Simulation summary

When ThRbCsCl₆ [P3̄1c] is calculated with r²SCAN, the r2SCAN gap without SOC is 5.30 eV.

When Ti₇Ca₂O₁₆ [R3̄] (T = 300 K) is calculated with r²SCAN, the median MFP of heat-carrying phonons is 12 nm, the median v_g of heat-carrying phonons is 4.5 km/s and the thermal-conductivity-weighted median phonon lifetime is 2.2 ps.

We ran r²SCAN on iridium-193 Mössbauer spectra of Al₂IrCa [Pnma] and found that its Ir isomer shift relative to Ir metal is 0.91 mm/s.

When CuAuSbTe [R-3m] is calculated with r²SCAN, the plasma frequency is 4.45 eV, the Fermi-surface rms average of v_F is 6.07 ×10⁵ m/s, the product of resistivity and mean free path is 16.0 ×10⁻¹⁶ Ω m², the ħω_p,min is 4.07 eV, the maximum plasma frequency is 4.62 eV and the resistivity–mean free path product along the best axis is 15.1 ×10⁻¹⁶ Ω m².

We ran HSE on a H interstitial (Hᵢ) in NbGaBa₂O₆ [Fm3̄m] and found that its (+1/0) level relative to the valence band maximum is 4.00 eV, its (+1/0) level's depth below the conduction band minimum is 0.81 eV, its (0/-1) level relative to the valence band maximum is 4.50 eV and its (0/-1) level's depth below the conduction band minimum is 0.31 eV.

When a Te vacancy (V_Te) in Mg₂TeSe [P3m1] is calculated with r2SCAN+rVV10 with HSE06 band edges (remark: further charges may be stable), the N_unpaired (q = +2) is 0.00, the N_unpaired (q = +1) is 1 and the N_unpaired (q = 0) is 0.00.

We ran r²SCAN on Al₃PtZr₃Ge₂ [P6̄2m] and found that its Zr 4d projected DOS at the Fermi level (states/eV per Zr atom) is 1.29, its Pt 5d projected DOS at the Fermi level (states/eV per Pt atom) is 0.40, its Al 3p projected DOS at the Fermi level (states/eV per Al atom) is 0.21, its Ge 4s projected DOS at the Fermi level (states/eV per Ge atom) is 0.010 and its Ge 4p projected DOS at the Fermi level (states/eV per Ge atom) is 0.13.

We ran r²SCAN on Al₆Ru₃Ti₂Hf [Imm2] and found that its calculated minimum vertical band gap is 0.490 eV.

We ran r2SCAN+U+rVV10 on TiCaTlCl₆ [C2/c] and found that its electric field gradient V_zz at Ti is 8.68 ×10²¹ V/m², its electric field gradient asymmetry η at the titanium nucleus is 0.05, its Ti NQCC (absolute value) is 51.9 MHz and its highest nuclear quadrupole resonance frequency of titanium is 11.1 MHz.

We ran r²SCAN on NiLa₂Ge [P2₁/m] and found that its imaginary part of the dielectric constant due to interband transitions at 3 eV is 12 and its imaginary part of the dielectric constant due to interband transitions at 5 eV is 7.5.

We ran a fit to the RPA's screening (on r2SCAN's bands) on CdGeTeSe [P3m1] and found that its inverse screening length μ is 1.18 Å⁻¹.

We ran r²SCAN on the complex formed by a Mg substitutional on Hf and a Mg substitutional on Hf (Mg_Hf–Mg_Hf) in HZO [Pc] (ordered alloy structure) (remark: the host may rearrange around Mg_Hf–Mg_Hf(-2); Mg_Hf–Mg_Hf(-4) can rearrange into a lower defect; Mg_Hf–Mg_Hf(-4) may not be converged) and found that its (-2/-4) level relative to the valence band maximum is 1.14 eV.

When Ca₂SrBa₃Te₆ [C2/m] is calculated with r2SCAN+rVV10, the electric field gradient V_zz at Sr is 0.90 ×10²¹ V/m², the electric field gradient asymmetry η at the strontium nucleus is 0.31, the Sr NQCC (absolute value) is 6.66 MHz, the highest nuclear quadrupole resonance frequency of strontium is 1.10 MHz, the electric field gradient V_zz at Ca is 0.30 ×10²¹ V/m² and the electric field gradient asymmetry η at the calcium nucleus is 0.05.

When Al₂Si₂O₇ [C2/m] is calculated with r2SCAN with HSE06 band edges (remark: only lower bounds; The perfect crystal gains by a distortion that a defect or a carrier set off in another calculation, so it is probably unstable at 0 K, and these numbers are for the undistorted form), the n-type doping limit below the CBM is 2.09 eV.

We ran r2SCAN+rVV10 on ZrAu₂Rb₂Se₄ [C222] and found that its n-type DOS effective mass is 0.27 m₀, its CB effective density of states at 300 K is 3.4e+18 cm^-3, its splitting between the lowest and second-lowest conduction bands is 1.21 eV, its effective mass of holes is 0.77 m₀, its hole density-of-states effective mass is 2.2 m₀ and its effective density of states for holes at T = 300 K is 8.4e+19 cm^-3.

We ran r²SCAN on chalcopyrite cadmium silicon phosphide and found that its calculated bandgap is 1.6 eV. When it is measured, the band gap is 2.2 eV (chalcopyrite, 0 K).

We ran r2SCAN+rVV10 on P63/mmc WSe2(0001) on P42/mnm GeO2(100) and found that its work of separation (WoS) is 0.323 J m-2, its shortest distance across the interface is 3.19 angstrom and its interface dipole is -0.555 eV.

We ran r2SCAN + SOC on negative charge carriers (e⁻) in Y₆Ca₂BaO₁₂ [P6̄] and found that its (PF/τ)_max (300 K) is 11 ×10¹⁰ W/(m K² s), its (PF/τ)_max (600 K) is 19 ×10¹⁰ W/(m K² s) and its (PF/τ)_max (900 K) is 24 ×10¹⁰ W/(m K² s).

We ran r²SCAN on Rh₄Zr₃Si₄ [Immm] and found that its ⟨ε_2^inter⟩ (800–2500 nm) is 25.

When Sc2CoVO6 [R3] is calculated with GGA-PBEsol (remark: doubtful), the ΔE_f is -2.7 eV/atom.

When AlGa₃Ir₂Ca₂ [Cm] is calculated with r²SCAN, the spectral width of the hyperbolic regime is 0.00 eV and the ⟨ε_2^inter⟩ (800–2500 nm) is 27.

When Hf2TiPd9 [P4/mmm] is calculated with r²SCAN, the electric field gradient V_zz at Ti is 1.72 ×10²¹ V/m², the electric field gradient asymmetry η at the titanium nucleus is 0.00, the Ti NQCC (absolute value) is 10.3 MHz and the highest nuclear quadrupole resonance frequency of titanium is 2.21 MHz.

When SrMgF4 [P21] is calculated with GGA-PBE, the mean atomic volume is 14 Å3/atom. When it is measured, the volume is 13.31 Å³/atom (298 K, diffraction).

We ran r²SCAN on Al₂AuBaSi [I4mm] and found that its real part of the dielectric function at 633 nm is 13 and its imaginary relative permittivity (2nk) at 633 nm is 20.

When Hf4Au2CN [P-3m1] is calculated with r²SCAN, the unscreened plasma energy of the conduction electrons is 3.39 eV, the lowest principal unscreened plasma frequency is 1.99 eV, the lowest-energy plasmon is 14.54 eV, the plasmonic quality factor −ε_1/ε_2 at 633 nm is 0.08, the solar absorptivity of the opaque material is 44 % and the luminous transmittance of a 10 nm thick film is 35 %.

When PtAsS₄ [C2/m] is calculated with r2SCAN+rVV10, the spectral width of the hyperbolic regime is 0.31 eV and the ⟨ε_2^inter⟩ (800–2500 nm) is 2.9.

When FrSbAs₂O₈ [P3̄] is calculated with r²SCAN, the CBM effective mass is 0.64 m₀.

We ran PET-MAD-S 1.6 (machine-learned potential) on BeK₂Cs₂Sb₂ [R3̄m] and found that its ΔE_f is -0.5 eV/atom.

We ran r²SCAN on ZnAu₃Sc₂ [P3̄m1] and found that its Sc 3d projected DOS at the Fermi level (states/eV per Sc atom) is 0.81, its Au 5d projected DOS at the Fermi level (states/eV per Au atom) is 0.075 and its Zn 3d projected DOS at the Fermi level (states/eV per Zn atom) is 0.006.

When Ga₄NiGd [Cmcm] is calculated with r²SCAN, the magnetic moment per atom is 0.0 μB per atom.

When a (0001) film of CrPd3Cu3 (about 11 Å thick (on the ordered crystal's own axes), with Mn for the outermost Cr) is calculated with r²SCAN, the work function Φ is 4.8 eV.

When perovskite neodymium manganite (T = 600 K) is calculated with r2SCAN+U, the lattice thermal conductivity along the a axis within a single 100 nm grain is 2.4 W/mK, the lattice thermal conductivity κ_L of an individual 100 nm crystallite along the b axis is 3.5 W/mK and the grain-interior phonon thermal conductivity parallel to c at 100 nm grain size is 2.6 W/mK.